Simulation summary

crystal, symmetry, system, theory, remark, result, expt.
Rb2Li2TeSe, Imma, -1% uniaxial strain along [001], DFT (PBEsol), -, lowest zone-center optical phonon frequency (negative if imaginary) 54.88 cm-1; average high-frequency dielectric constant 4.421; zero-frequency electronic refractive index (directional average) 2.103, -
NaBiWMoO8, I-4, -, DFT (r2SCAN), -, r2SCAN band gap before spin-orbit correction 3.23 eV, "NaBiWMoO8 (alloy, I41/a): band gap = 3.24 eV (optical absorption)"
KAsS2, C2/c, -, r2SCAN+rVV10, -, computed min. direct gap 2.01 eV, -
LiB6O9F, Pna2_1, -, DFT (r2SCAN), -, elastic stiffness C44 21.9 GPa; elastic stiffness C55 41.5 GPa; elastic stiffness C66 23.1 GPa, -
Ag4Br5F2, C2/m, -, r2SCAN+rVV10, -, density of states at the Fermi level 0.45 per eV per atom, -
Mg2ZrPd, Cmcm, -, DFT (r2SCAN), -, ρλ along the worst axis 23.2 ×10⁻¹⁶ Ω m², -
(101)-oriented Sr5As2OS surface, P4/mmm, "outermost layer Sr, subsurface As and, on the other side, outermost layer Sr2O, subsurface Sr", r2SCAN+rVV10, -, avg. surface energy γs 0.90 J/m^2; directionally averaged mean tensile surface stress f 0.1 N/m, -
BaSrF4, I41/amd, holes, r2SCAN + SOC, "The holes are so heavy that they may hop rather than move in bands, which the calculation assumes", Seebeck coefficient at 900 K and a carrier concentration of 1e+18 cm⁻³ 915 uV/K; Seebeck coefficient at 900 K and a carrier concentration of 1e+19 cm⁻³ 716 uV/K; Seebeck coefficient at 900 K and a carrier concentration of 1e+20 cm⁻³ 518 uV/K; Seebeck coefficient at 900 K and a carrier concentration of 1e+21 cm⁻³ 320 uV/K, -